Computed values

LaIr<sub>2</sub> in Fd-3m, #227 by PET-OMAD-S (machine-learned potential) → softest optical mode frequency at q = 0 (negative if unstable) 52.38 cm^-1, mean linear expansion coefficient α at room temperature 9.026 10⁻⁶/K, Grüneisen γ(300 K) 2.178, heat capacity at constant pressure (300 K) 74.55 J/(mol K), 298.15 K entropy 136.02 J/(mol K)
Ga<sub>3</sub>P<sub>2</sub>As in I-4m2, #119 by DFT (PBEsol) → softest optical mode frequency at q = 0 (negative if unstable) 79.17 cm^-1, mean linear expansion coefficient α at room temperature 5.446 10⁻⁶/K, Grüneisen γ(300 K) 0.728, heat capacity at constant pressure (300 K) 134.46 J/(mol K), 298.15 K entropy 171.12 J/(mol K)
IrAsSe in P2<sub>1</sub>3, #198 by DFT (PBEsol) → softest optical mode frequency at q = 0 (negative if unstable) 116.7 cm^-1, mean linear expansion coefficient α at room temperature 6.020 10⁻⁶/K, Grüneisen γ(300 K) 1.453, heat capacity at constant pressure (300 K) 69.36 J/(mol K), 298.15 K entropy 84.69 J/(mol K)
omeiite (OsAs<sub>2</sub>) by DFT (PBEsol) → softest optical mode frequency at q = 0 (negative if unstable) 129.6 cm^-1, mean linear expansion coefficient α at room temperature 5.713 10⁻⁶/K, Grüneisen γ(300 K) 1.391, heat capacity at constant pressure (300 K) 69.36 J/(mol K), 298.15 K entropy 85.53 J/(mol K)
A15 Mo3Ge in Pm-3n by PET-OMAD-S (machine-learned potential) → softest optical mode frequency at q = 0 (negative if unstable) 135.6 cm^-1, mean linear expansion coefficient α at room temperature 6.378 10⁻⁶/K, Grüneisen γ(300 K) 1.721, heat capacity at constant pressure (300 K) 93.20 J/(mol K), 298.15 K entropy 112.92 J/(mol K)
cubic RuSe<sub>2</sub> by PET-OMAD-S (machine-learned potential) → softest optical mode frequency at q = 0 (negative if unstable) 131.4 cm^-1, mean linear expansion coefficient α at room temperature 8.338 10⁻⁶/K, Grüneisen γ(300 K) 1.637, heat capacity at constant pressure (300 K) 69.57 J/(mol K), 298.15 K entropy 81.81 J/(mol K) [measured: linear thermal expansion coefficient 8.87 10⁻⁶/K (powder, 298 K, X-ray diffraction), heat capacity 69.96 J/(mol K) (powder, 298.15 K, adiabatic calorimetry), standard entropy 80.8 J/(mol K) (298.15 K, adiabatic calorimetry)]
Rb3As in P63/mmc by DFT (PBEsol) → softest optical mode frequency at q = 0 (negative if unstable) 36.28 cm^-1, mean linear expansion coefficient α at room temperature 38.52 10⁻⁶/K, Grüneisen γ(300 K) 1.416, heat capacity at constant pressure (300 K) 104.00 J/(mol K), 298.15 K entropy 231.24 J/(mol K)
alpha-Zr in P63/mmc by DFT (PBE) → softest optical mode frequency at q = 0 (negative if unstable) 74.85 cm^-1, mean linear expansion coefficient α at room temperature 6.504 10⁻⁶/K, Grüneisen γ(300 K) 1.031, heat capacity at constant pressure (300 K) 25.09 J/(mol K), 298.15 K entropy 41.05 J/(mol K) [measured: linear thermal expansion coefficient 5.9 10⁻⁶/K (α (hexagonal)), Grüneisen parameter 0.771, heat capacity 25.6 J/(mol K) (hcp, 293 K), standard entropy 9.2 cal/(mol K) (298 K)]